crystal, symmetry, system, method, remark, average volume per atom [Å³ per atom], lab value
monoclinic tin tantalum niobium oxide (SnTaNbO6), "Cm, #8", -, Hartree-Fock, doubtful: it relaxed to a cell whose proportions differ from the given one's by over 8%, 17, -
monoclinic C16H18O8Zn, "C2, #5", -, r2SCAN+rVV10, -, 9, "volume 9.50 Å³/atom (296 K, diffraction)"
cubic LaBO3 (lanthanum borate), "P213, #198", -, r2SCAN meta-GGA, -, 14, "LaBO3 (Pnma): volume 12.39 Å³/atom (296 K, diffraction)"
tetragonal BaZrSe3 (barium zirconium selenide), "I4/mcm, #140", -, DFT (PBEsol), -, 27, -
ThCr2Si2-type GdIr2Si2, -, -, r2SCAN meta-GGA, -, 17, -
kesterite-type CZTS, -, -, revPBE+D3, -, 19, "volume 20.02 Å³/atom (293 K, diffraction)"
cristobalite-type boron arsenate, "I-4, #82", -, HSE06 hybrid DFT, -, 12, volume 11.26 Å³/atom (diffraction)
MgMnNi4, F-43m, -, r2SCAN meta-GGA, -, 12, -
trigonal barium zirconium lead oxide (Ba3Zr2PbO9), "P-3m1, #164", under biaxial strain of -2.25% in the (0001) plane, r2SCAN meta-GGA, -, 15, -
cubic tantalum iron arsenide (TaFeAs), "F-43m, #216", -, r2SCAN meta-GGA, -, 15, -
orthorhombic Sc2AsSbO8, "Cmmm, #65", -, SevenNet-0 (machine-learned potential), -, 12, -
rhombohedral InGa4PSb4, "R3m, #160", -, r2SCAN+SOC, -, 28, -